DFT results

1. C20H18F4N2NiO6 [P-1]: HSE calculated smallest direct gap 4.67 eV
2. cubic SnCs2Br6, geometry optimized at the r²SCAN+rVV10 level: r2SCAN with spin-orbit coupling calculated smallest direct gap 1.60 eV
3. MnS2O6F2 [P-3]: HSE calculated smallest direct gap 6.49 eV
4. Ca2Ba3Sb4 [C2/m]: HSE calculated smallest direct gap 0.22 eV, calculated Eg^SOC 0.09 eV, calculated minimum direct band gap with spin-orbit coupling 0.16 eV
5. scheelite-type TcAgO4 [I41/a]: HSE calculated smallest direct gap 2.76 eV, calculated Eg^SOC 2.50 eV
6. CaUO2(SeO3)2 [P-1]: HSE calculated smallest direct gap 3.72 eV, calculated Eg^SOC 3.51 eV, calculated minimum direct band gap with spin-orbit coupling 3.53 eV
7. Zn3CaO4 [Cm]: HSE calculated smallest direct gap 3.03 eV, calculated Eg^SOC 3.01 eV
8. InAuS2 [I-42m]: HSE calculated smallest direct gap 3.34 eV, calculated Eg^SOC 2.70 eV, calculated minimum direct band gap with spin-orbit coupling 3.16 eV
9. CuPbCsS2 [P2/c]: HSE calculated smallest direct gap 1.76 eV, calculated Eg^SOC 1.41 eV, calculated minimum direct band gap with spin-orbit coupling 1.51 eV
10. TlCeVCl6 [P-31c]: HSE calculated smallest direct gap 3.77 eV
11. RhF4 [P21/c]: HSE calculated smallest direct gap 1.82 eV
12. TaTiLa2N5 [Cmc21]: HSE calculated smallest direct gap 1.36 eV, calculated Eg^SOC 1.00 eV, calculated minimum direct band gap with spin-orbit coupling 1.36 eV
13. Hf3Sc4O12 [P1]: r²SCAN calculated smallest direct gap 4.82 eV, calculated Eg^SOC 4.75 eV
14. Mn3Cr2SbP6O24 [P1]: HSE calculated smallest direct gap 1.13 eV, calculated Eg^SOC 1.13 eV
15. Rh5FrS8 [C2/m]: HSE calculated smallest direct gap 1.71 eV, calculated Eg^SOC 1.37 eV, calculated minimum direct band gap with spin-orbit coupling 1.69 eV
16. BiCa2LiO [P4/mmm]: r2SCAN+rVV10 calculated smallest direct gap 0.60 eV
17. SrGeO4H2 [I-42d]: HSE calculated smallest direct gap 6.26 eV, calculated Eg^SOC 6.16 eV, crystallographic density Dx 4.14 g/cm³, signed distance to the hull of all other phases (positive above) 21 meV per atom
18. CrYKCl6 [C2/c]: HSE calculated smallest direct gap 3.34 eV
19. MgKAs [P4/nmm]: HSE calculated smallest direct gap 2.06 eV
20. LaSrPTe [R3m]: HSE06+D3 calculated smallest direct gap 1.79 eV, crystallographic density Dx 5.24 g/cm³, signed distance to the hull of all other phases (positive above) 90 meV per atom
21. TlAgPu2Cl8 [P2/m]: HSE calculated smallest direct gap 3.43 eV
22. SnLa2O5 [Pnma]: HSE calculated smallest direct gap 4.43 eV, calculated Eg^SOC 4.43 eV
23. RbNbAs2O8 [C2/m]: HSE calculated smallest direct gap 4.14 eV, calculated Eg^SOC 4.12 eV
24. NpPu4O10 [I4/m]: r2SCAN+U calculated smallest direct gap 1.28 eV, calculated Eg^SOC 1.16 eV
25. Sr2CuO2Cl2 [I4/mmm]: r2SCAN+rVV10 calculated smallest direct gap 1.25 eV
26. C14H20N2S2 [P21/c]: HSE calculated smallest direct gap 3.27 eV, calculated Eg^SOC 3.27 eV
27. α-ZrBa2F8: HSE calculated smallest direct gap 8.47 eV, calculated Eg^SOC 8.45 eV
28. ScNdO3 [Pnma]: RPBE (remark: 4f levels left out) calculated smallest direct gap 4.35 eV; vs observed: ScNdO3 (Pnma): optical gap = 5.52 eV (extrapolated as a direct edge, at an unstated temperature, by spectroscopic ellipsometry, on a film)
29. SrAmHfTiO6 [F-43m]: HSE calculated smallest direct gap 0.77 eV
30. CuTlNaI3 [P21/m]: r2SCAN+rVV10 calculated smallest direct gap 2.53 eV, calculated Eg^SOC 2.33 eV
31. B4C [Cm], r2SCAN-optimized structure: G₀W₀@PBE calculated smallest direct gap 4.27 eV; vs observed: B4C (rhombohedral, R-3m): band gap = 2.1 eV (298 K, listed as direct)
32. hexagonal Na3Sb [P63/mmc]: BEEF-vdW calculated smallest direct gap 0.45 eV; vs observed: band gap = 1.1 eV (α)